[r2SCAN] Na2C2O4 (space group P21/c): formation energy per atom = -1.65 eV/atom; vs observed: formation enthalpy = -1323 kJ/mol, or -1.714 eV/atom (powder, 298.15 K, solution calorimetry)
[r²SCAN+rVV10] Ni5CoTe12 (space group C2/m): electronic density of states N(E_F) with SO coupling = 0.46 per eV per atom
[PBEsol] Zr3W2 (space group I4/mmm): atomic volume = 19.1 Å^3/atom
[r2SCAN] BaZrF6 (space group Fm-3m): calculated VBM–CBM gap = 7.76 eV
[r²SCAN+rVV10 with HSE06 band edges] rhombohedral Ga2O3(0001)/hexagonal BN(0001) heterointerface: VBO (Ga2O3 − BN) = -0.05 eV, CBO (Ga2O3 − BN) = -0.94 eV
[HSE06] CaYAlO4 (space group Pnma): calculated E_g (direct) = 5.90 eV
[SG4] lautite (CuAsS) (space group Pnma): atomic volume = 18.8 Å^3/atom; vs observed: volume = 19.37 Å³/atom (diffraction)
[r2SCAN] ordered BeTe0.6Se0.4 (space group I-4m2): bulk modulus B_0 = 66 GPa